First-principles data

According to r2SCAN, BiBaO3 (Imma) (remark: has imaginary modes; may be too low, without LO-TO splitting) has a highest phonon frequency of 492 cm-1. According to r2SCAN, a (20-1) slab of SnBa2F8 (C2/m) (outermost layer F, subsurface F and Ba, from the bulk band edges) has a surface ionization energy of 9.18 eV. At the LMBJ level, GaKSiS4 (I-4) (I-4-ordered, unlike-pair fraction 100%) shows a theoretical band gap of 4.34 eV. At the r2SCAN level, IrRhAs6 (C2/m) shows a states at the Fermi level of 0.001 per eV per atom. According to r²SCAN with HSE06 band edges, Si vacancy in 15R-SiC (R3m) (site 3a at 0 0 0.27, in the growth that favours it most) has a formation energy with Fermi level at valence band top (charge +2) of 3.27 eV, a formation energy with Fermi level at valence band top (charge +1) of 4.66 eV, a formation energy with Fermi level at valence band top (charge -1) of 8.43 eV, a formation energy with Fermi level at valence band top (charge -2) of 11.03 eV, a formation energy with Fermi level at valence band top (charge -3) of 13.97 eV and a formation energy with Fermi level at valence band top (charge -4) of 17.40 eV. According to r²SCAN shifted to the HSE06 gap, chalcopyrite AlAgS2 has a refractive index at long wavelengths of 2.27, an electronic permittivity of 5.13, a refractive index at 589 nm of 2.36, a birefringence at long wavelengths of 0.058, a birefringence at 589 nm of 0.064 and a Abbe number of 19. Experimentally, it has a refractive index of 2.3 (chalcopyrite). According to r2SCAN, Ga3AuCa2 (Cm) has an absorption of a small sphere in water (400 to 700 nm) of 15 μm²/μm³ and an absorption of a small sphere in water (700 to 1350 nm) of 5.0 μm²/μm³. According to the study of doping limits (r²SCAN+rVV10, against HSE06's band edges), NaSiP (P63mc) has a p-type doping limit above the valence-band top of -0.39 eV, a n-type doping limit below the conduction-band bottom of -0.21 eV and a higher doping limit of -0.21 eV. At the r2SCAN level, Mo6VTa5 (Immm) shows a nearest neighbours (V–Mo) of 2.73 Å and a nearest neighbours (Ta–Mo) of 2.74 Å. At the PET-OMat-S (machine-learned potential) level, CoTiGe (Pnma) shows a formation energy of -0.62 eV per atom. According to r2SCAN, La3PtCu (C2/m) has a net magnetic moment of 0.12 μB per atom. At the r²SCAN + spin-orbit coupling level, valence-band holes in Ca2PdP2O8 (C2/m) (remark: The holes are so heavy that they may hop rather than move in bands, which the calculation assumes) shows a Seebeck coefficient at 300 K (doping 1e+18 per cm³) of 775 μV/K, a Seebeck coefficient at 300 K (doping 1e+19 per cm³) of 577 μV/K, a Seebeck coefficient at 300 K (doping 1e+20 per cm³) of 377 μV/K and a Seebeck coefficient at 300 K (doping 1e+21 per cm³) of 171 μV/K. At the r²SCAN+rVV10 level, Bi12Ir4Ba (Im-3) shows a volume of 27.6 Å³ per atom. At the r2SCAN level, Ni14RhPt (Amm2) shows a states at the Fermi level per eV per atom of its element (Ni 3d) of 1.03, a states at the Fermi level per eV per atom of its element (Rh 4d) of 0.83 and a states at the Fermi level per eV per atom of its element (Pt 5d) of 0.50. According to HSE06, a (11-20) slab of ScNi2SbO6 (R3) (outermost layer O, subsurface O, O and Ni2ScSb, from the bulk band edges) has a surface ionization energy of 7.91 eV. According to r2SCAN, CaLa3Ni8 (R3m) has a reflectance (450 nm) of 56 %, a reflectance (550 nm) of 52 %, a reflectance (633 nm) of 54 % and a reflectance (650 nm) of 55 %. According to r2SCAN, AuScGeS3 (Cmcm) has an elastic constant (C11) of 93.4 GPa, an elastic constant (C12) of 34.9 GPa, an elastic constant (C13) of 33.4 GPa, an elastic constant (C22) of 68.4 GPa, an elastic constant (C23) of 28.2 GPa and an elastic constant (C33) of 192 GPa. At the r²SCAN+rVV10 level, Y8Si3AsTe4 (R-3m) shows a states at Fermi level with spin-orbit coupling of 0.17 per eV per atom. According to r2SCAN, Sn7Ir2La3 (Cmmm) has a mean interband ε2 from 800 to 2500 nm of 27. At the r2SCAN level, Zn2Pd3Mg (P4/mmm) shows a quadrupole coupling size (Zn) of 4.98 MHz and a highest NQR line (Zn) of 1.50 MHz. According to r2SCAN, a (110) slab of Fe4CaSr3O12 (Amm2) (outermost layer 4 O, subsurface Sr3CaFe4O4) has a work function of 5.74 eV. According to GW (G₀W₀@r²SCAN), MgSe2O5 (Pbcn) has a theoretical least direct gap of 5.50 eV, a quasiparticle weight at valence top of 0.79, a quasiparticle weight at conduction bottom of 0.81, a theoretical band gap with spin-orbit coupling of 5.49 eV and a theoretical least direct gap with spin-orbit coupling of 5.49 eV. At the r²SCAN shifted to the HSE06 gap level, Ho2ZnS4 (Pnma) shows a refractive index at 589 nm (along a) of 2.43, a refractive index at 589 nm (along b) of 2.45 and a refractive index at 589 nm (along c) of 2.43. At the r²SCAN+rVV10 level, Ba3Sr2CaTe6 (C2/m) (at 600 K) shows a lattice thermal conductivity of 2.3 W/(m K), an isotopically pure lattice thermal conductivity of 2.3 W/(m K), a lattice thermal conductivity in 100 nm grains of 1.8 W/(m K), a lattice thermal diffusivity of 2.2 mm²/s, an isochoric heat capacity of 1.05 MJ/(m³ K) and a heat capacity weighted anharmonic linewidth percent of frequency of 3.1. According to r2SCAN, Ni2Rh5Pt2 (C2/m) has a states at Fermi level with spin-orbit coupling of 1.12 per eV per atom and a cohesive energy with spin-orbit coupling of 5.10 eV/atom. According to r²SCAN with HSE06 band edges, ErSi on ZnS(001) (remark: this method failed a lab check: a barrier's change between two contacts on one III–V crystal; this method failed a lab check: a barrier's change between two nitrides or other such compounds on Si or Ge; 4f levels left out) has an electron barrier of 0.896 eV and a hole barrier of 2.46 eV. At the r2SCAN level, the (11-20) surface of VZrCN (R-3m) (6.2 Å film) shows a work function of 3.37 eV. At the r2SCAN level, Al2SiO5 (Pnnm) shows a hole mass (along b) of 2.4 m_e, a hole mass (along a) of 4.1 m_e and a hole mass (along c) of 12 m_e. According to MS2, orthorhombic CaSiN2 has a theoretical band gap of 3.82 eV. Measurements on it find an optical gap of 4.16 eV (orthorhombic, powder, diffuse reflection spectrum). According to r2SCAN, alpha-Zn3P2 has a theoretical band gap of 0.68 eV. In the lab, it shows a band gap of 1.51 eV (300 K). According to r²SCAN+rVV10, a-Ta2O5–SiO2–HfO2–Al2O3 (40 mol% Ta2O5, 26.7 mol% SiO2, 25.2 mol% HfO2, 8.1 mol% Al2O3) (remark: a learned potential made the glass) has a density of 6.54 g/cm³. According to r²SCAN with HSE06 band edges, the point defect V(O) in W2CuBiO8 (P-1) (Wyckoff site 2i, x = 0.5, y = 0.73, z = 0.92) has a transition level above valence band (+2/+1) of 1.10 eV, a transition level below conduction band (+2/+1) of 1.25 eV, a transition level above valence band (+1/0) of 1.17 eV, a transition level below conduction band (+1/0) of 1.18 eV, a transition level above valence band (0/-1) of 1.46 eV and a transition level below conduction band (0/-1) of 0.90 eV.